DFT results

Formula; Symmetry; System; Theory; Result; experimental value
silver scandium vanadium oxide (AgScV2O7); C2, #5; -; r2SCAN meta-GGA; computed minimum direct band gap 2.31 eV; -
germanium diiodide; R-3m, #166; -; HSE06 hybrid DFT; "computed minimum direct band gap 2.63 eV; computed band gap with SOC 2.44 eV; computed Eg^dir (with SOC) 2.45 eV"; GeI2 (P-3m1): band gap = 2.59 eV (optical measurement)
francium uranium selenide (Fr2USe3); Cmcm, #63; -; HSE06 hybrid DFT; computed minimum direct band gap 2.66 eV; -
barium gallium tin selenide (Ba4Ga4SnSe12); P-42_1c, #114; on the r2SCAN+rVV10 structure; HSE06 with spin-orbit coupling; computed minimum direct band gap 2.29 eV; band gap = 2.16 eV (tetragonal)